compound  space group  system  method  remark  net magnetization [μB per atom]  experiment
V15Cr  Cmmm, #65  -  r²SCAN  -  0.00  -
GdTeCl  P4/nmm  -  r2SCAN+rVV10  -  0.00  -
Ba7Sc(BO3)6  R-3, #148  -  r²SCAN  -  0.03  -
Fe7Pt3PdNi3  P4mm, #99  -  PBEsol  -  1.61  -
CsNiO2  Cmcm, #63  antiferromagnetic order between adjacent (010) planes  r²SCAN  -  0.00  -
LaAlBr6  C2/c, #15  -  r²SCAN  -  0.00  -
ScNb2MoC3H  P3m1, #156  -  r²SCAN  -  0.00  -
MnNb2O3  P4/mmm  -  PBEsol  -  0.00  -
LiRuBr4  I-4, #82  -  PBEsol  doubtful: a missing or small moment may come from starting with too little spin, or none  0.17  -
1T-PdS2  -  -  optB86b-vdW  -  0.00  -
FrAmI3  Cmcm, #63  -  r2SCAN+rVV10  -  1.40  -
SmMoO4F  P21/c  -  r²SCAN  4f moments left out  0.00  -
RbBa3Ca12Nb16O48  Pmmm, #47  -  r²SCAN  -  0.00  -
Mn4CoIr7Al4  P-43m, #215  -  r²SCAN  -  1.02  -
C15H13NiS4  P-1, #2  -  r2SCAN+rVV10  -  0.00  -
ordered PtIn0.5Ga0.5  Pmmn, #59  -  r²SCAN  -  0.00  -
TaPd2Ni  P4/mmm, #123  (001) biaxial strain, ε = -2.4%  r2SCAN+rVV10  -  0.19  -
β-pyrochlore KOs2O6  -  -  revPBE  -  0.00  -
cubic Na3SbSe4  I-43m  -  HSEsol  -  0.00  -
In2Ti3Se6  P-1  -  r²SCAN  -  0.00  -
IrTeF7  P2/c  -  r2SCAN+rVV10  -  0.00  -
TaTiMn4B2  Amm2  +1.6% uniaxial strain along [100]  r²SCAN  doubtful  1.11  -
Heusler MnCo2Si  -  (111) biaxial strain, ε = +1%  PBEsol  -  1.25  unstrained MnCo2Si (Fm-3m): saturation moment per atom = 1.225 μB
CrNb2Te4  C2/m  -  r²SCAN  -  0.00  -
Tl2VHCl6  P21/c, #14  -  r2SCAN+U+rVV10  -  0.20  -
CuMoTeO6  P21212, #18  -  r2SCAN+rVV10  -  0.11  -
Ta2C  P3m1, #156  -  r²SCAN  -  0.00  -
Zn3MnVN4  Cm, #8  -  r²SCAN  -  0.00  -
HfSb2O5  Pbcn, #60  -  HSE06  -  0.00  -
KBa2Nb3O9  P-3m1, #164  -  r²SCAN  -  0.00  -
Pd4Sb  R-3m, #166  -  r²SCAN  -  0.00  -
BaSrFe4O7  Cc, #9  -  r2SCAN+U  -  0.00  -